DFT-r2SCAN gives Al8Cu (space group I4/mmm, #139) an energy above hull of 54 meV/atom, a cohesive energy of 3.64 eV/atom, a states at Fermi level of 0.34 per eV per atom, an unenhanced Sommerfeld coefficient of 7.20 mJ/(mol K²) and a density of 3.36 g/cm³. PBEsol+DMFT predicts that CoLuPO (space group P4/nmm, #129) (+1.5% (001) biaxial strain, out-of-plane dimension fixed) has an electronic heat capacity coefficient γ of 8.864 mJ/(mol K²). PBEsol+DMFT predicts that InAl2Ru5 (space group Cmmm, #65) (using the Ni5Al2In cell parameters) has an electronic heat capacity coefficient γ of 23.672 mJ/(mol K²). DFT-r2SCAN predicts that InIr4Sc3 (space group R-3m, #166) has an energy above hull of 0.0 meV/atom, a cohesive energy of 6.30 eV/atom, a states at Fermi level of 0.03 per eV per atom, an unenhanced Sommerfeld coefficient of 0.64 mJ/(mol K²), a density of 12.79 g/cm³ and a formation energy with spin-orbit coupling of -0.908 eV/atom. Experiment gives AlO(OH) (Pnma) a heat capacity of 53.3 J/(mol K) (diaspore, 298 K). DFT-r2SCAN predicts that diaspore (aluminum oxyhydroxide) (AlO(OH)) has an isochoric heat capacity (50 K) of 1.2 J/(mol K), an isochoric heat capacity (100 K) of 9.2 J/(mol K), an isochoric heat capacity (200 K) of 34.0 J/(mol K), an isochoric heat capacity (298 K) of 52.0 J/(mol K), an isochoric heat capacity (600 K) of 76.4 J/(mol K) and an isochoric heat capacity (1000 K) of 87.2 J/(mol K). r2SCAN, harmonic gives silver indium sulfide (AgInS2) (space group R-3m, #166) (element: Ag) a ratio of the lowest phonon gap's upper edge to its lower (1 if there is no gap) by r2SCAN of 1, a zero-point energy by r2SCAN of 27.5 meV per atom, a vibrational entropy at 298 K by r2SCAN of 153.6 J/(mol K), a mean frequency of Ag's vibrations by r2SCAN of 64 cm⁻¹, a mean force constant of Ag by r2SCAN of 29 N/m and a root-mean-square displacement of Ag along one axis at 0 K by r2SCAN of 0.0521 Å. r2SCAN+rVV10 predicts that Y4Te3 (space group I-43d, #220) has an energy above hull of 83 meV/atom, a cohesive energy of 4.84 eV/atom, a states at Fermi level of 0.26 per eV per atom, an unenhanced Sommerfeld coefficient of 4.27 mJ/(mol K²), a density of 6.53 g/cm³ and a formation energy with spin-orbit coupling of -1.274 eV/atom. PBEsol+DMFT at 600 K with a fixed double counting gives PdNi2Sc6 (space group Immm, #71) a magnetic ions' share of the states at the poorer edge of the gap by DMFT, taken as 0 if there is no gap or a wide band sets it of 0.00 % and an electronic heat capacity coefficient by DMFT of 19.62 mJ/(mol K²). DFT-r2SCAN gives ordered HfTa0.5Nb0.5Ge (space group Immm, #71) an energy above hull of 8 meV/atom, a cohesive energy of 6.47 eV/atom, a states at Fermi level of 0.37 per eV per atom, an unenhanced Sommerfeld coefficient of 2.61 mJ/(mol K²), a density of 11.78 g/cm³ and a formation energy with spin-orbit coupling of -0.662 eV/atom. DFT-r2SCAN predicts that Ni5RuZn4 (space group P4/mmm) has an energy above hull of 43 meV/atom, a cohesive energy of 3.70 eV/atom, a states at Fermi level of 0.57 per eV per atom, an unenhanced Sommerfeld coefficient of 13.4 mJ/(mol K²) and a density of 9.35 g/cm³. DFT-r2SCAN gives Ti4Hf3 (space group P6_3/m, #176) an energy above hull of 50 meV/atom, a cohesive energy of 5.37 eV/atom, a states at Fermi level of 0.89 per eV per atom, an unenhanced Sommerfeld coefficient of 14.63 mJ/(mol K²), a density of 8.85 g/cm³ and a formation energy with spin-orbit coupling of 0.032 eV/atom. DFT-r2SCAN predicts that Zn2Cu2Ca3Si4 (space group Immm, #71) has an energy above hull of 41 meV/atom, a cohesive energy of 3.69 eV/atom, a states at Fermi level of 0.30 per eV per atom, an unenhanced Sommerfeld coefficient of 7.7 mJ/(mol K²) and a density of 3.94 g/cm³. PBEsol+DMFT gives Ni7Pd (space group P-6m2, #187) an electronic heat capacity coefficient γ of 225.52 mJ/(mol K²). DFT-PBEsol gives YCaS2 (space group P4/mmm, #123) an entropy at 298.15 K of 110.76 J/(mol K). DFT-r2SCAN predicts that Zr5Rh4Zn (space group P4/mmm) has an energy above hull of 60 meV/atom, a cohesive energy of 5.87 eV/atom, a states at Fermi level of 0.78 per eV per atom, an unenhanced Sommerfeld coefficient of 18.3 mJ/(mol K²) and a density of 8.71 g/cm³. PBEsol+DMFT predicts that TiW2Ta2 (space group C2/m, #12) has an electronic heat capacity coefficient γ of 13.415 mJ/(mol K²). DFT-r2SCAN gives Y2ON (space group R-3m, #166) an energy above hull of 27 meV/atom, a cohesive energy of 6.56 eV/atom, a states at Fermi level of 0.25 per eV per atom, an unenhanced Sommerfeld coefficient of 2.32 mJ/(mol K²) and a density of 6.08 g/cm³. In the lab, RuB2 (Pmmn) shows a band gap of 0 eV (orthorhombic layered, puckered boron honeycomb, metallic, no gap) and a Sommerfeld coefficient of 1.65 mJ/(mol K²) (from 0.085 to 3 K, from the heat capacity, on a polycrystal). r2SCAN+DMFT at 600 K with a fixed double counting, paramagnetic gives orthorhombic ruthenium diboride a paramagnet's gap by DMFT of 0.0 eV, a mass enhancement by DMFT of 1.07, an electronic heat capacity coefficient γ by DMFT, per formula unit of 1.3 mJ/(mol K²), an instantaneous local moment by DMFT of 1.49 μB and a lasting local moment by DMFT of 0.00 μB. DFT-r2SCAN predicts that ZnRuCa4 (space group C2/c, #15) has an energy above hull of 88 meV/atom, a cohesive energy of 2.69 eV/atom, a states at Fermi level of 0.71 per eV per atom, an unenhanced Sommerfeld coefficient of 10.02 mJ/(mol K²) and a density of 3.09 g/cm³. DFT-PBEsol gives Cu2ZrP2 (space group P-3m1) a lowest optical phonon at the zone centre (negative if imaginary) of 108.6 cm⁻¹, a mean linear thermal expansion coefficient at 300 K of 10.44 10⁻⁶/K, a mean Grüneisen parameter at 300 K of 1.830, a heat capacity at constant pressure at 300 K of 114.55 J/(mol K) and an entropy at 298.15 K of 144.10 J/(mol K). Measurements on ZnSiP2 (I-42d) find a density of 3.391 g/cm³ (chalcopyrite, X-ray) and a bulk modulus of 97.5 GPa (powder). DFT-r2SCAN predicts that chalcopyrite-type zinc silicon phosphide (ZnSiP2) has a volume at 300 K of 19.06 Å³/atom, a density at 300 K of 3.38 g/cm³, a static bulk modulus of 94 GPa, a bulk modulus at 0 K of 92 GPa, a bulk modulus at 300 K of 91 GPa and a heat capacity at constant pressure at 300 K of 84.0 J/(mol K). DFT-r2SCAN predicts that AmAg5Ba2S6 (space group C2/m, #12) has an energy above hull of 0.0 meV/atom, a cohesive energy of 3.91 eV/atom, a states at Fermi level of 0.15 per eV per atom, an unenhanced Sommerfeld coefficient of 4.9 mJ/(mol K²), a density of 6.29 g/cm³ and a formation energy with spin-orbit coupling of -1.175 eV/atom. r2SCAN+rVV10 gives Tl5AsTe (space group P21/m) an energy above hull of 38 meV/atom, a cohesive energy of 2.60 eV/atom, a states at Fermi level of 0.17 per eV per atom, an unenhanced Sommerfeld coefficient of 2.73 mJ/(mol K²), a density of 9.07 g/cm³ and a formation energy with spin-orbit coupling of -0.074 eV/atom. PBEsol+DMFT predicts that V3TeSe5 (space group Cm, #8) has an electronic heat capacity coefficient γ of 21.915 mJ/(mol K²). DFT-r2SCAN gives PdRhNiTa (space group Pmmm, #47) an energy above hull of 38 meV/atom, a cohesive energy of 5.99 eV/atom, a states at Fermi level of 0.14 per eV per atom, an unenhanced Sommerfeld coefficient of 1.32 mJ/(mol K²), a density of 13.38 g/cm³ and a formation energy with spin-orbit coupling of -0.460 eV/atom. DFT-r2SCAN predicts that Hf6TaIn5 (space group Cmmm) has an energy above hull of 28 meV/atom, a cohesive energy of 5.04 eV/atom, a states at Fermi level of 0.58 per eV per atom, an unenhanced Sommerfeld coefficient of 16.6 mJ/(mol K²), a density of 11.94 g/cm³ and a formation energy with spin-orbit coupling of -0.202 eV/atom. DFT-r2SCAN predicts that Ir3Sn7 (space group Im-3m) has a vibrational entropy (50 K) of 45 J/(mol K), a vibrational entropy (100 K) of 145 J/(mol K), a vibrational entropy (200 K) of 292 J/(mol K), a vibrational entropy (298 K) of 387 J/(mol K), a vibrational entropy (600 K) of 558 J/(mol K) and a vibrational entropy (1000 K) of 684 J/(mol K). DFT-r2SCAN predicts that MgSr8 (space group I4/mmm, #139) has an energy above hull of 53 meV/atom, a cohesive energy of 1.75 eV/atom, a states at Fermi level of 1.10 per eV per atom, an unenhanced Sommerfeld coefficient of 23.31 mJ/(mol K²) and a density of 2.60 g/cm³. r2SCAN+U predicts that monoclinic CoBa2Si2O7 has a vibrational entropy (50 K) of 24 J/(mol K), a vibrational entropy (100 K) of 77 J/(mol K), a vibrational entropy (200 K) of 175 J/(mol K), a vibrational entropy (298 K) of 253 J/(mol K), a vibrational entropy (600 K) of 425 J/(mol K) and a vibrational entropy (1000 K) of 566 J/(mol K). DFT-r2SCAN predicts that NiTaAs2 (space group Pnma, #62) has an energy above hull of 20 meV/atom, a cohesive energy of 5.04 eV/atom, a states at Fermi level of 0.33 per eV per atom, an unenhanced Sommerfeld coefficient of 3.08 mJ/(mol K²), a density of 10.53 g/cm³ and a formation energy with spin-orbit coupling of -0.452 eV/atom. PBEsol+DMFT gives TiSnTe (space group P4/nmm) an electronic heat capacity coefficient γ of 2.841 mJ/(mol K²). DFT-r2SCAN gives IrBiSr2O6 (space group P2_1/c, #14) an energy above hull of 42 meV/atom, a cohesive energy of 4.91 eV/atom, a states at Fermi level of 0.26 per eV per atom, an unenhanced Sommerfeld coefficient of 6.1 mJ/(mol K²), a density of 7.82 g/cm³ and a formation energy with spin-orbit coupling of -1.873 eV/atom.